DFT results

Task: estimate the r2SCAN+rVV10 result for AgBi3Te5 in C2/m.
Answer: volume 33.0 Å³/atom

Q: What does r2SCAN give for La4TaN5 in I4?
A: The volume is 16.8 Å³/atom.

Task: estimate the r2SCAN+rVV10 result for melt-quenched amorphous Ta22Zr6.2Si1.5O70.3 (remark: a learned potential made the glass).
Answer: mass density (ρ) 6.871 g cm⁻³, modulus of elasticity in tension 88.532 GPa, average number of nearest neighbors per cation 5.691, mean nearest-neighbour bond distance 1.979 Å and formation energy -3.127 eV/atom

Task: estimate the PBEsol result for Rh3CoCu6Al2 in Cm, No. 8.
Answer: enthalpy of formation -0.21 eV/atom

Task: estimate the r2SCAN result for Fe2AgGe in P-1, No. 2.
Answer: volume 14.3 Å³/atom

Task: estimate the r2SCAN+rVV10 with HSE06 band edges result for an I vacancy in Re6Se7I4 in R3c, No. 161 (on the 6a site, fractional coordinates 0, 0, 0.14) (remark: further charges may be stable).
Answer: zero-phonon line for electron capture in charge state 0 1.42 eV, d_FC (electron capture, initial charge state 0) 0.08 eV, average vibrational quantum for electron capture by a centre of charge 0 27 meV, lower limit of the Huang-Rhys parameter for electron capture at q = 0 2.9, classical activation energy for non-radiative electron capture by a centre of charge 0 5.65 eV and free-to-bound emission peak (radiative electron capture, initial q = 0) 1.34 eV

Task: estimate the PET-OMat-S (machine-learned potential) result for Pd3In in Fm-3m.
Answer: enthalpy of formation -0.43 eV/atom
As measured, Pd3In (I4/mmm) has a formation enthalpy of -212.6 kJ/mol (powder, 320 K, liquid-tin solution calorimetry).

Task: estimate the HSE06 result for HfTi5N4 in C2/m.
Answer: theoretical bandgap energy 0.00 eV